crystal  space group  system  experiment  method  remark  result
Mg5In2Si2  Cmce, #64  -  -  r²SCAN  -  Bader volume averaged over Mg sites 7.4 Å^3; Bader volume averaged over In sites 40.9 Å^3; Bader volume averaged over Si sites 35.8 Å^3
NbVCr  Imma, #74  -  -  r²SCAN+DMFT at 600 K with a fixed double counting, paramagnetic  -  DMFT bandgap E_g in the PM phase 0.0 eV; m*/m_DFT from DMFT 1.18; γ_DMFT per f.u. 3.8 mJ/(mol K²); largest equal-time local moment ⟨m_z²⟩^(1/2) from dynamical mean-field theory (DMFT) 1.95 μ_B; maximum persistent local magnetic moment along one axis in the paramagnetic state (DMFT) 0.08 μ_B
scheelite-type zirconium orthogermanate  -  substitutional bismuth on the zirconium site, 25% Bi-doped  -  PBEsol  doubtful  total magnetic moment per cell 0.356 μ_B; maximum local spin moment 0.058 μ_B
CsCdP3O9  Pnma, #62  interstitial hydrogen atom  -  DD-RSH-CAM  -  (1+/1−) CTL above the VBM 6.15 eV; (1+/1−) CTL below the CBM 3.40 eV
Ca2As  I4/mmm, #139  -  -  the RPA on formation and cohesion (on r²SCAN's orbitals)  from grey As  RPA energy of formation ΔE_f -1.04 eV/atom
melt-quenched amorphous SiC:H (59 at.% Si, 7 at.% C and 34 at.% H, ρ = 2.000 g/cm³)  -  -  -  r²SCAN+rVV10  a learned potential made the glass; the alloy has partly unmixed; this method failed its lab check; its conductivities tend to be low  harmonic Allen-Feldman heat conductivity at room temperature 0.534 W/mK; thermal diffusivity a (T = 300 K) 0.307 mm²/s
ZrTi2O6  Cm  -  -  r²SCAN  signs depend on the cell's orientation  piezoelectric stress constant (e31) 0.50 C/m2; piezoelectric stress constant (e32) 0.70 C/m2; piezoelectric stress constant (e33) 0.99 C/m2; piezoelectric stress constant (e35) 0.67 C/m2
CaHf(BO3)2  R-3, #148  -  -  r²SCAN  -  electron effective mass 1.70 mₑ
epsilon-gallium monotelluride  -  -  GaTe (P63/mmc): smallest direct gap 1.45 eV (film, optical transmission); GaTe (phase not stated): band gap 1.65 eV (direct)  HSE06  -  calculated smallest direct gap 1.43 eV; calculated band gap including spin-orbit coupling 0.96 eV; calculated direct gap E_g,dir with spin-orbit coupling included 1.33 eV
Cu(001) coating on rutile-structured TiO2(100)  -  -  -  r²SCAN+rVV10  this method failed a lab check: a work of adhesion's change between two substrates  interface separation energy 0.92 J/m^2; effective work of adhesion min(W_sep, 2γ_metal) 0.92 J/m^2; equilibrium contact angle 123 degrees
Ag3(PF6)Br2  C2/m, #12  -  -  r²SCAN  -  electron effective mass for density of states calculations 0.48 mₑ; effective DOS N_c (T = 300 K) 8.3e+18 cm^-3; energy separation to the next conduction band 2.38 eV; valence-band hole effective mass 1.1 mₑ; density of states effective mass of holes 1.6 mₑ; effective density of states in the valence band at room temperature 5e+19 cm^-3
Ta2Nb3Mo2  C2/m, #12  -  -  r²SCAN  -  total DOS at the Fermi energy calculated with SOC 0.92 per eV per atom
Sc2Pt5Ga  Pbam, #55  -  -  r²SCAN  -  magnitude of C_Q(Ga) 16.0 MHz; highest ν_NQR(Ga) 9.03 MHz
Ni2Rh  P21/m, #11  -  -  r²SCAN  -  Ni 3d electron count per atom (filled states) 8.7; nickel 3d band centre (filled states only, Fermi level at zero) -2.28 eV; Rh 4d electron count per atom (filled states) 8.3; rhodium 4d band centre (filled states only, Fermi level at zero) -3.10 eV
Ag6CdGa  P4/mmm  -  -  HSE06  -  incompressibility 84 GPa
TiNbAl  Pnma, #62  -  -  r²SCAN  -  Ti 3d partial density of states at the Fermi level per eV per Ti atom 1.03; Nb 4d partial density of states at the Fermi level per eV per Nb atom 0.76; Al 3p partial density of states at the Fermi level per eV per Al atom 0.32